Calculated properties

Formula  Symmetry  Functional  Result  measured
Ti4Bi2O11  C2/m  HSE06  average volume per atom 12.1 Å³/atom  volume 12.24 Å³/atom (diffraction)
Hf5Sn3Se  P63/mcm  r2SCAN  R(450 nm) 46 %; R(550 nm) 48 %; R(633 nm) 48 %; R(650 nm) 48 %  -
InBaSb  P3m1  r2SCAN+rVV10  NN In–Sb separation 2.99 angstrom; NN Ba–In separation 3.46 angstrom  -
Ga2Pt9Fe  P4/mmm  r2SCAN  largest local spin moment inside an integration sphere 3.64 μ_B  -